Calculated properties

Y2IrO6 in P21/c, at 600 K; r²SCAN; upper cut-off frequency enclosing 50% of the integrated spectral thermal conductivity κ(ω) for 100 nm grains 55 cm⁻¹; upper cut-off frequency enclosing 90% of the integrated spectral thermal conductivity κ(ω) for 100 nm grains 235 cm⁻¹
hexagonal Hg₂Ca₂SiGe in P-6m2; HSE12+SOC; lowest ω_opt(Γ) (< 0 if imaginary) -55.36 cm⁻¹
monoclinic Y₄GeAsTe₂ in P2/m; r2SCAN+rVV10; bulk elastic modulus 71 GPa
tetragonal Ga₄Pt₃MgSr₂ in P-4m2; r²SCAN; optical dielectric constant (real part, 633 nm) -11; imaginary part of the dielectric function at 633 nm 15
HfSiS (001) (P4/nmm) on a zirconia (100) (Pca2₁) substrate; r2SCAN+rVV10 with HSE06 band edges (remark: this method failed a lab check: a barrier's change between two metals on one substrate); electron barrier height 1.09 eV; hole barrier height 4.41 eV
tetragonal Al₄Ta₂Sc in I4/mmm, zirconium incorporated on the tantalum sublattice, 1 out of 8; r²SCAN; substitutional energy 0.14 eV
orthorhombic AlIrSc in Pnma; r²SCAN; stiffness coefficient c44 60.6 GPa; stiffness coefficient c55 41.7 GPa; stiffness coefficient c66 40.6 GPa
monoclinic TaNa₂CsSe₃O in Cm, at a pressure of 3 GPa; HSE; volume per atom 25.9 A^3/atom
Tl2Ra2Cu2HgO8 in I4mm; r2SCAN+U; calculated density 9.65 g/cm3; ΔE_f with SOC -1.310 eV atom⁻¹
Ba2TiOF6 in Cc, at 300 K; r²SCAN; lattice thermal conductivity κ_L 1.5 W m⁻¹ K⁻¹; lattice thermal conductivity without isotope scattering 1.5 W m⁻¹ K⁻¹; polycrystalline lattice thermal conductivity (100 nm grain size) 1.3 W m⁻¹ K⁻¹; lattice thermal diffusivity (D_lat) 0.63 mm²/s; C_V 2.32 MJ/(m³ K); heat-capacity-weighted anharmonic phonon linewidth as a percentage of frequency 4.7
Sr2Ag2Sn in C2/c, (001) surface, ending in half a plane of Sr over Sn and, on the other side, ending in half a plane of Sr over 2 Ag; r²SCAN; average surface energy 0.80 J/m2; half the trace of the mean surface stress tensor (tensile positive) 0.5 N/m
orthorhombic GaIn₃S₄ in Cmcm; mBEEF (remark: doubtful: it includes the strain energy of another functional's geometry); formation enthalpy -0.56 eV atom⁻¹
rhombohedral In₄HgP₄S in R3m, missing sulfur atom, under the most favorable growth conditions for the defect; r2SCAN+rVV10 with HSE06 band edges; midgap formation energy 1.03 eV
hexagonal BiTiS₂ in P-6m2, +5.4% [11-20]/[0001] shear strain; r²SCAN (remark: without LO-TO splitting); maximum zone-center phonon frequency (no LO-TO splitting) 390 cm⁻¹
tetragonal AuAgSc₂ in P4/mmm; r²SCAN; unscreened Drude plasma energy 5.40 eV; lowest bare plasma energy over all polarisations 5.30 eV; lowest-energy plasmon 11.52 eV; plasmonic FOM (−Re ε/Im ε) at 633 nm 0.48; solar-weighted absorptance of an optically thick sample 41 %; visible light transmittance of a 10 nm film 58 %
monoclinic CuPd₂Ba₂ in C2/c; r²SCAN; Drude plasma frequency 2.41 eV; RMS Fermi velocity 3.88 ×10⁵ m/s; ρλ 36.0 ×10⁻¹⁶ Ω m²; lowest free-carrier plasma energy 1.93 eV; maximum plasma frequency 2.97 eV; ρ_0λ along the best axis 26.5 ×10⁻¹⁶ Ω m²
orthorhombic Ni₂Y₅As in Fmmm, neutral missing yttrium atom (3-fold site), 32-atom supercell; HSE; DOS near E_F (about ±0.4 eV) 0.617 states/eV per atom
orthorhombic Ta₄GeC₂ in Cmcm; r²SCAN; theoretical E_gap 0.00 eV
Fe4CoGe2 in R-3m; r²SCAN; imaginary part of the dielectric function at 633 nm 22
tetragonal ZnNi₆Cr in P4/mmm; r²SCAN; Drude plasma frequency 3.40 eV; RMS Fermi velocity 2.24 ×10⁵ m/s; ρλ 13.0 ×10⁻¹⁶ Ω m²; lowest free-carrier plasma energy 2.62 eV; maximum plasma frequency 3.72 eV; ρ_0λ along the best axis 10.7 ×10⁻¹⁶ Ω m²
orthorhombic BaV₂O₈Se in Pnma; r2SCAN with spin–orbit coupling; r2SCAN+SOC band gap 2.13 eV; vs measured: band gap 2.13 eV (powder, UV-vis diffuse reflectance)
tetragonal Al₅AgSe₈ in P-42m, conduction electrons; r2SCAN with spin–orbit coupling; maximum S²σ/τ at 300 K 7.9 ×10¹⁰ W/(m K² s); maximum S²σ/τ at 600 K 28 ×10¹⁰ W/(m K² s); maximum S²σ/τ at 900 K 55 ×10¹⁰ W/(m K² s)
ABW-type AlRbSiO₄; DD-RSH-CAM with spin-orbit coupling; theoretical E_g^dir − E_g (DD-RSH-CAM) 0.00 eV
rhombohedral PtFeF₆ in R-3; vdW-DF-cx; magnetization M 0.50 μ_B/atom
monoclinic Sn₂Ga₇In₃ in P2/m; r²SCAN; volume per atom 22.8 A^3/atom
orthorhombic Al₈O₇Cl₈ in Cmm2, gap: HSE06; the Bethe-Salpeter equation (on r2SCAN's bands, from HSE06's gap); excitation energy of the lowest bright exciton (using the HSE06 band gap) 3.88 eV
EuGdSe2 in R-3m; r2SCAN+rVV10; product of resistivity and electron mean free path along the least favourable axis 26.6 ×10⁻¹⁶ Ω m²; transport spin polarization 17 %
(001) tetragonal Zr₈Y₂O₁₉ surface in P-4m2, O-terminated, with Zr, O, O and Y beneath, from the bulk band edges; r²SCAN; VBM depth below vacuum 7.76 eV
xenotime-type dysprosium arsenate; r²SCAN; elastic shear modulus 61.7 GPa; Young's modulus of elasticity 162 GPa; Poisson's ratio ν 0.31; calculated density 6.39 g/cm3; bulk modulus B 143 GPa; A_U 2.2
Cu2In2SeS3 in C2; r²SCAN; energy offset between the first and second valence bands 0.01 eV
RbMn(CO3)2 in P-1; r2SCAN+U; electron effective mass m_e* along the a direction 5.9 m₀; m_e* (30° from [01−1]) 41 m₀
Ru4NiSi5 in C2/m, (100) surface, 5.9 Å film; HISS (remark: doubtful: it includes the strain energy of another functional's geometry); specific surface energy 1.96 J/m2